DFT results

Formula, Symmetry, Functional, Result, experimental value
NaCuTe, P4/nmm, HSE06, calculated direct gap Eg^dir 1.74 eV, -
KBiF4, P4/mmm, HSE06, calculated direct gap Eg^dir 6.60 eV, -
RbScSe4, P4/nbm, HSE06, calculated direct gap Eg^dir 1.60 eV, -
KGdZnS3, Cmcm, PBE, calculated direct gap Eg^dir 1.97 eV, -
MgBe2P2, P-3m1, r²SCANh, calculated direct gap Eg^dir 3.63 eV; theoretical density 2.43 g/cm3, -
ordered In0.5Al0.5Te, R3m, HSE06+D3, calculated direct gap Eg^dir 1.57 eV; theoretical density 5.26 g/cm3; energy above the convex hull of competing phases 67 meV per atom, -
Tl3BrF2, Cmcm, HSEsol, calculated direct gap Eg^dir 3.94 eV; theoretical density 7.06 g/cm3; energy above the convex hull of competing phases 18 meV per atom, -
CsNa2TaS4, Ama2, HSE06, calculated direct gap Eg^dir 3.83 eV, -
4H-SrMnO3, P6_3/mmc, HSE06, calculated direct gap Eg^dir 3.60 eV; theoretical density 5.47 g/cm3; energy above the convex hull of competing phases -21 meV per atom, "SrMnO3 (4H hexagonal perovskite, P63/mmc): band gap 2.5 eV (film, UV-Vis transmission)"
LiAlS2, I-42d, HSE06, calculated direct gap Eg^dir 4.55 eV, -
CsScSn2Te6, P1, HSEsol, calculated direct gap Eg^dir 1.65 eV; theoretical density 5.03 g/cm3, -
CsHgBrCl2, P4/mbm, HSE06, calculated direct gap Eg^dir 2.21 eV, -
RbAuSe, Cmcm, HSEsol, calculated direct gap Eg^dir 2.85 eV; calculated Eg^SOC 2.47 eV; theoretical density 6.22 g/cm3; energy above the convex hull of competing phases -39 meV per atom, -
TlReO4, Pnma, HSE06, calculated direct gap Eg^dir 4.59 eV, -
cubic antiperovskite Mg3AsN, -, r²SCAN+rVV10, calculated direct gap Eg^dir 2.05 eV, -
TeO2, P2_1, HSE06, calculated direct gap Eg^dir 4.91 eV; calculated Eg^SOC 4.69 eV; theoretical density 5.40 g/cm3; energy above the convex hull of competing phases 32 meV per atom, "TeO2 (P41212): band gap 3.58 eV (powder, 295 K, diffuse reflectance); TeO2 (alpha-TeO2 (paratellurite), P41212): smallest direct gap 3.79 eV (powder, diffuse reflectance spectroscopy); TeO2 (tetragonal, P41212): density 5.99 g/cm³ (298 K, X-ray density)"